With rSCAN, we obtain for Mn2CoGa [F-43m, No. 216] (+3.6% biaxial strain in the (001) plane) a volume of 13 Å³ per atom.
With r2SCAN, we obtain for SrPd3Tl2 [P6/mmm, No. 191] a volume of 22 Å³ per atom.
With r2SCAN, we obtain for Rb2W2O3(O2)4·3H2O [P-1, No. 2] a volume of 12 Å³ per atom.
Calculations on rutile TiO2 [P42/mnm, No. 136] with r²SCAN+U+rVV10 yield a volume of 10 Å³ per atom. As measured, it has a volume of 10.41 Å³/atom (diffraction).